Computed values

At the GGA-PBEsol level, rhombohedral ordered In0.5Al0.5P (space group R3m) (ε_biax = +2% in the (11-20) plane) (remark: doubtful) shows an average high-frequency dielectric constant of 9.729 and a n_avg (long-wavelength limit, mean over directions) of 3.119. When In0.5Al0.5P (alloy, F-43m) is measured, the refractive index is 2.9251 (film, at 1735.21 nm, spectroscopic ellipsometry at 1.735 µm).

According to GGA-PBEsol, orthorhombic Cs2SiP2 (space group Ibam) has an average high-frequency dielectric constant of 5.854 and a n_avg (long-wavelength limit, mean over directions) of 2.420.

According to N12, LiNbO3-type ZnGeO3 (space group R3c) (+1.8% shear strain between [1-100] and [11-20]) has an average high-frequency dielectric constant of 4.434 and a n_avg (long-wavelength limit, mean over directions) of 2.106.

At the LDA level, cubic Cs2NaGaH6 (space group Fm-3m) (constrained to the Cs2NaInH6 lattice) (remark: doubtful) shows an average high-frequency dielectric constant of 4.353 and a n_avg (long-wavelength limit, mean over directions) of 2.086.